{"compound": "NaSnO₅As", "space_group": "No. 15", "method": "hybrid DFT (HSE06)", "calculated electronic band gap [eV]": 4.24}
{"compound": "delafossite copper(I) gallium oxide", "space_group": "No. 166", "method": "r2SCAN+rVV10", "calculated electronic band gap [eV]": 1.32, "observed": "band gap 2.55 eV (powder, optical absorption)"}